First-principles data

1. NaSbF6 (Fm-3m), at 5 GPa: PBE0@PBE theoretical bandgap 8.77 eV
2. CuAlSn2O6 (Pmm2): HSE03 theoretical bandgap 0.00 eV
3. cesium indium bismuth antimonide (CsInBiSb) (Cmme, orthorhombic): HSE theoretical bandgap 0.74 eV
4. CuC4N3 (Cc, monoclinic): an optimally tuned hybrid with spin-orbit coupling theoretical bandgap 5.48 eV
5. intermetallic Ta7W (Im-3m, cubic): GGA-PBEsol theoretical bandgap 0.00 eV
6. CuAu-ordered In0.5Ga0.5P, under biaxial strain of +1% in the (001) plane: AM05 theoretical bandgap 0.93 eV; vs experiment: unstrained In0.5Ga0.5P (alloy, F-43m): band gap = 1.9 eV (298 K, direct, disordered, lattice-matched to GaAs, spectroscopic ellipsometry)
7. strontium gallium hydride (Sr2GaH7) (P42/m, tetragonal): HSE theoretical bandgap 2.95 eV
8. antifluorite dimagnesium silicide: GGA-PBE theoretical bandgap 0.20 eV; vs experiment: band gap = 0.77 eV (extrapolated to 0 K)
9. lead magnesium selenide (PbMg2Se3) (P-3m1, trigonal): HSE theoretical bandgap 1.57 eV
10. PtSiS (P213): GW (G0W0@r2SCAN) theoretical bandgap 1.96 eV
11. intermetallic Au4BiPb (F-43m, cubic): revPBE theoretical bandgap 0.00 eV
12. Cl4O3 (P-1, triclinic): r2SCAN+D4 theoretical bandgap 1.73 eV
13. silver yttrium oxide (AgYO2) (P63/mmc, hexagonal): GGA-PBEsol theoretical bandgap 2.61 eV
14. Li4HCl3 (Pm-3m, cubic): HSE06@PBE theoretical bandgap 5.97 eV
15. potassium germanium triiodide (Pnma, orthorhombic): r2SCAN+rVV10 theoretical bandgap 2.27 eV
16. SiAsH (R3, rhombohedral): evGW0 theoretical bandgap 3.45 eV
17. Sn2ClF3 (P213, cubic): HSE theoretical bandgap 4.56 eV
18. yttrium magnesium arsenide (YMg3As3) (R3m, rhombohedral): HSE theoretical bandgap 1.24 eV
19. tungsten rhenium oxide (WReO6) (P4/mmm, tetragonal), [001], [100] shear strain component = +3.6%: GGA-PBE theoretical bandgap 0.00 eV
20. CaCSe3 (R-3c, rhombohedral): HSE06@PBE theoretical bandgap 1.90 eV
21. beta-trisilicon tetranitride: GGA-PBE theoretical bandgap 4.25 eV; vs experiment: Si3N4 (amorphous): band gap = 5.0 eV (approximate value)
22. cesium sodium tantalum oxide (Cs2Na3TaO5) (C2/c, monoclinic): HSE theoretical bandgap 4.93 eV
23. barium lanthanum antimonide (Ba3LaSb3) (R3c, rhombohedral): r2SCAN+rVV10 theoretical bandgap 0.92 eV
24. ordered In0.5Al0.5N (R3m, rhombohedral): LAK theoretical bandgap 1.58 eV; vs experiment: In0.5Al0.5N (alloy, wurtzite, P63mc): optical gap = 2.56 eV (film, sputtered on sapphire, degenerate n-type 10^20-10^21 cm-3, Burstein-Moss shifted)
25. tetragonal BaO2 (I4/mmm), at 10 GPa: HSE06@PBE theoretical bandgap 3.85 eV
26. chalcopyrite copper indium disulfide: HSE theoretical bandgap 1.20 eV; vs experiment: band gap = 1.43 eV (chalcopyrite)
27. MgAs2P2 (P21/c, monoclinic): HSE theoretical bandgap 1.09 eV
28. half-Heusler niobium iron antimonide, at a pressure of 12 GPa: HSE theoretical bandgap 1.23 eV; vs experiment: NbFeSb (F-43m) at ambient pressure: band gap = 0.41 eV (room-temperature FTIR reflectance)
29. Sc2PC2 (I4/mmm, tetragonal): GGA-PBEsol theoretical bandgap 0.00 eV
30. Pb5S4Se (Immm): HSE06@PBE theoretical bandgap 0.81 eV
31. L12 ScAl3 (Pm-3m), -0.75% biaxial strain in the (001) plane: GGA-PBE theoretical bandgap 0.00 eV
32. CrW (Pm-3m): r²SCAN theoretical bandgap 0.00 eV